{"formula": "CsOsF6", "sg": "R-3m", "case": "189Os Mössbauer spectrum", "xc": "DFT (r2SCAN)", "Os Mössbauer isomer shift with respect to the ¹⁸⁹Ir source [mm/s]": 0.20}
{"formula": "Lu3Pt on amorphous HfSiO4", "xc": "DFT (r2SCAN)", "remark": "a learned potential made the glass; this method failed a lab check: effective work function on HfO₂", "effective work function of the metal on the dielectric [eV]": 3.84}
{"formula": "InRhF6", "sg": "R-3", "xc": "WC", "effective mass of electrons [m_e]": 2.33}
{"formula": "trigonal Nb2Pt3 intermetallic", "sg": "No. 156", "case": "pressure: 12 GPa", "xc": "DFT (PBEsol)", "average volume per atom [Å³/atom]": 15.2}
{"formula": "triclinic C10H9AgF3N3O3S", "sg": "No. 2", "xc": "r2SCAN+rVV10 shifted to the HSE06 gap", "static index of refraction (electronic only)": 1.66, "electronic contribution to the dielectric constant": 2.74, "refractive index at 589 nm": 1.68, "double refraction at long wavelengths": 0.213, "Δn at 589 nm": 0.231, "constringence": 39}
{"formula": "tetragonal barium bismuth fluoride (Ba5Bi3F)", "sg": "No. 140", "xc": "r2SCAN+rVV10 and r2SCAN", "frequency of the strongest IR mode [1/cm]": 209, "integrated molar absorption coefficient of the strongest IR band [km/mol]": 557, "total infrared intensity [km/mol]": 2118, "highest polar LO phonon frequency [1/cm]": 249}
{"formula": "monoclinic potassium ruthenium oxide (K2Ru3O8)", "sg": "No. 12", "xc": "DFT (r2SCAN)", "Weiss temperature θW [K]": -878}
{"formula": "monoclinic As1 Be2 P3 Si2", "sg": "No. 5", "case": "interstitial hydrogen", "xc": "hybrid DFT (HSE06)", "E(+1/-1) - E_VBM [eV]": 1.16, "E_CBM - E(+1/-1) [eV]": 0.53}
{"formula": "cubic Ir3Sn7 intermetallic", "sg": "No. 229", "experiment": "volume 20.45 Å³/atom (diffraction)", "xc": "DFT (r2SCAN)", "average volume per atom [Å³/atom]": 20.9}
{"formula": "Co6Ge2B", "sg": "Amm2", "xc": "DFT (r2SCAN)", "Co 3d PDOS per atom integrated over occupied states": 7.9, "occupied Co 3d band center relative to the Fermi level [eV]": -2.48, "Ge 4s PDOS per atom integrated over occupied states": 1.4, "occupied Ge 4s band center relative to the Fermi level [eV]": -10.21, "Ge 4p PDOS per atom integrated over occupied states": 3.1, "occupied Ge 4p band center relative to the Fermi level [eV]": -4.93}
{"formula": "rhombohedral potassium sodium rhodium bromide (KNa2RhBr6)", "sg": "No. 146", "xc": "r2SCAN+rVV10", "formation energy [eV atom⁻¹]": -1.27}
{"formula": "monoclinic Ba7IrAu3 intermetallic", "sg": "No. 8", "xc": "DFT (r2SCAN)", "Ba 5p PDOS per atom integrated over occupied states": 6.0, "occupied Ba 5p band center relative to the Fermi level [eV]": -14.36, "Ir 5d PDOS per atom integrated over occupied states": 8.8, "occupied Ir 5d band center relative to the Fermi level [eV]": -2.01, "Au 5d PDOS per atom integrated over occupied states": 9.9, "occupied Au 5d band center relative to the Fermi level [eV]": -4.60}